DFT results

elemental nitrogen (R-3c, #167) by HSE06 => calculated band gap 9.63 eV; vs measured: N2 (Pa-3): optical gap = 8.5 eV (film, 6 K, VUV absorption)
Ca2NbN3 (Cmc21, #36), at 300 K by r²SCAN => lattice thermal conductivity (a) 13 W/(m K), lattice thermal conductivity (b) 15 W/(m K), lattice thermal conductivity (c) 22 W/(m K)
Ta2W4Mo (R-3m) by PBEsol => formation energy -0.12 eV/atom
sodium hexachlorotitanate(III) (P21/c, #14) by r2SCAN+U => shear modulus 12.0 GPa, Young's modulus 31.1 GPa, Poisson ratio 0.29, density 2.38 g/cm³, hydrostatic bulk modulus 24.9 GPa, universal anisotropy index 0.62
Ge3Sn3Se2Te4 (C2/m, #12) by HSE06 => formation energy -0.17 eV/atom
Ca3Ni4Ge2 (C2/m, #12) by r²SCAN => elastic constant (C11) 110 GPa, elastic constant (C12) 38.6 GPa, elastic constant (C13) 44.9 GPa, elastic constant (C22) 180 GPa, elastic constant (C23) 60.9 GPa, elastic constant (C33) 133 GPa
MgBe2As2 (P-3m1, #164) by r²SCAN => shear modulus 52.5 GPa, Young's modulus 130 GPa, Poisson ratio 0.24, density 4.02 g/cm³, hydrostatic bulk modulus 81.8 GPa, universal anisotropy index 0.63
V6Si5 (Ibam, #72) by r²SCAN => volume 12.9 Å³/atom; vs measured: volume = 13.22 Å³/atom (diffraction)